With r2SCAN meta-GGA, we obtain for a dilute Pd solute in Ni2Si in Pnma (remark: it replaces Ni; with a chemical potential of -0.64 eV for the replaced atom) a heat of solution from its element of -0.45 eV.
With r2SCAN meta-GGA, we obtain for tetragonal Ba2BiO4 in #139 a volume of 18.5 Å³/atom.
Calculations on tetragonal InPaO4 in #141 with HSE06 hybrid DFT yield a theoretical least direct gap of 3.91 eV and a theoretical band gap with spin-orbit coupling of 3.87 eV.
Calculations on tetragonal Ti2NiGa in #123 with MACE-MPA-0 (machine-learned potential) yield a lowest optical phonon at the zone centre (negative if imaginary) of 101.8 cm⁻¹.
Calculations on the (11-20) surface of rhombohedral BaSrIrGa in #160 (6.5 Å slab) with r2SCAN meta-GGA yield a density of states within about 0.2 eV of the Fermi level of 0.765 states/eV per atom.
With r2SCAN meta-GGA, we obtain for the C–N antisite pair in rhombohedral Ta6C3N in #146 (charge: 0) an energy to exchange two nearby atoms of 0.01 eV.
With r2SCAN+rVV10 shifted to the HSE06 gap, we obtain for triclinic NH4BeCl3 in #1 a refractive index at long wavelengths of 1.66, an electronic permittivity of 2.75, a refractive index at 589 nm of 1.68, a birefringence at long wavelengths of 0.017, a birefringence at 589 nm of 0.017 and a Abbe number of 55.
Calculations on rhombohedral ordered Sr2NCl0.5I0.5 in #166 with r2SCAN+D4 (remark: doubtful: it includes the strain energy of another functional's geometry) yield an energy of formation of -1.59 eV/atom.
Calculations on triclinic RbSn2VBr8 in #2 with r2SCAN+U+rVV10 yield a field gradient Vzz (Rb) of -2.40 ×10²¹ V/m², a field gradient's asymmetry (Rb) of 0.84, a quadrupole coupling size (Rb) of 7.75 MHz, a highest NQR line (Rb) of 4.31 MHz, a field gradient Vzz (Sn) of -8.16 ×10²¹ V/m² and a field gradient's asymmetry (Sn) of 0.22.
With r2SCAN+rVV10 with HSE06 band edges, we obtain for the tetragonal CoPt(001)/t-ZrO2(001) interface, lattice match 2 (remark: this method failed a lab check: a barrier's change between two metals on one substrate) an electron barrier of 1.32 eV and a hole barrier of 4.38 eV.
Calculations on monoclinic KBaSiO3(OH) in #4 with r2SCAN meta-GGA yield an energy of formation of -2.57 eV/atom.
With HSE06 hybrid DFT, we obtain for the Al-W pair (Al_{Hf}–W_{Hf}) in ordered Hf0.5Zr0.5O2 in #7 (ordered alloy) a transition level above valence band (+2/+1) of 0.76 eV, a transition level below conduction band (+2/+1) of 4.82 eV, a transition level above valence band (+1/0) of 3.35 eV, a transition level below conduction band (+1/0) of 2.24 eV, a transition level above valence band (0/-1) of 3.85 eV and a transition level below conduction band (0/-1) of 1.74 eV.
Calculations on monoclinic LuBiO4 in #14 with r2SCAN meta-GGA yield a static permittivity of 25.8.
Calculations on amorphous Hf50Si23Lu16Al11 oxide with r2SCAN+rVV10 (remark: a learned potential made the glass) yield a density of 7.00 g/cm³.
Calculations on orthorhombic ScRh2Ga3 in #63 with r2SCAN meta-GGA yield an interband ε2 (3 eV) of 12 and an interband ε2 (5 eV) of 9.4.
Calculations on TiAl(101) on Sr-ended SrHfO3(010) (orthorhombic perovskite structure) with r2SCAN+rVV10 (remark: this method failed a lab check: a work of adhesion's change between two substrates) yield a work of separation of 1.16 J/m², a work of adhesion (at most twice the metal's surface energy) of 1.16 J/m² and a contact angle of 116 degrees.
With r2SCAN+rVV10, we obtain for C18H30N4O8S2 in P-1 an energy above hull of 170 meV/atom, a cohesive energy of 4.51 eV/atom and a density of 1.49 g/cm³.
Calculations on monoclinic C4H10N12O8 in #15 with r2SCAN+rVV10 yield a mean Bader charge (C) of 1.01 e, a mean Bader charge (H) of 0.42 e, a mean Bader charge (O) of -0.74 e and a mean Bader charge (N) of -0.20 e.
Calculations on rhombohedral NbNSe in #166 with r2SCAN+rVV10 yield a net moment of 0.00 μB/atom.
With r2SCAN meta-GGA, we obtain for hexagonal Zr6PdBi2 in #189 a bulk modulus of 114 GPa.
Calculations on monoclinic CoNi3Pd in #11 with r2SCAN meta-GGA yield a mean Bader basin volume (Co) of 10.7 Å³, a mean Bader basin volume (Ni) of 10.9 Å³ and a mean Bader basin volume (Pd) of 14.8 Å³.
With HSE06 hybrid DFT, we obtain for cubic Ag4SnBi in #216 a lowest optical phonon at the zone centre (negative if imaginary) of 14.93 cm⁻¹.
With r2SCAN meta-GGA, we obtain for tetragonal Ca2Pd5Zn2Bi in #127 a reflectance (450 nm) of 55 %, a reflectance (550 nm) of 55 %, a reflectance (633 nm) of 60 % and a reflectance (650 nm) of 60 %.
Calculations on cubic NbPt3 in #221 with PET-OMat-S (machine-learned potential) yield a volume of 16.0 Å³/atom. Experimentally, NbPt3 (P21/m) has a volume of 15.35 Å³/atom (diffraction).
With r2SCAN with HSE06 band edges, we obtain for the interface between TiC and InGaP2(110) (remark: this method failed a lab check: a barrier's change between two contacts on one III–V crystal; this method failed a lab check: a barrier's change between two nitrides or other such compounds on Si or Ge) an electron barrier of 0.777 eV and a hole barrier of 0.956 eV.
With r2SCAN meta-GGA, we obtain for Mg5Zn4 in P63/mcm a mean Bader basin volume (Mg) of 7.0 Å³ and a mean Bader basin volume (Zn) of 32.4 Å³.
With r2SCAN meta-GGA, we obtain for the (331) surface of cubic ScZrOs2 in #225 a work function of 3.96 eV.
With r2SCAN meta-GGA, we obtain for omega-WB2 a mean interband ε2 from 800 to 2500 nm of 48.
With r2SCAN meta-GGA, we obtain for EuNi9Si2 in I41/amd a states at the Fermi level of 1.08 per eV per atom.
Calculations on tetragonal BaPbTi2S6 in #123 (superlattice with a 1 + 1 repeat) with r2SCAN meta-GGA yield a volume of 22.0 Å³/atom.
Calculations on rhombohedral MgAl2O4 in #160 (uniaxially strained by -3.6% along [11-20]) with HSE06 hybrid DFT (remark: doubtful) yield a hole mass (harmonic mean over directions) of 1.696 m_e.
With r2SCAN with spin–orbit coupling, we obtain for La2SF4 in P42/mnm a valence spin splitting of 0.00 meV, a valence spin splitting coefficient α of 0.00 eV Å, a conduction spin splitting of 0.00 meV and a conduction spin splitting coefficient α of 0.00 eV Å.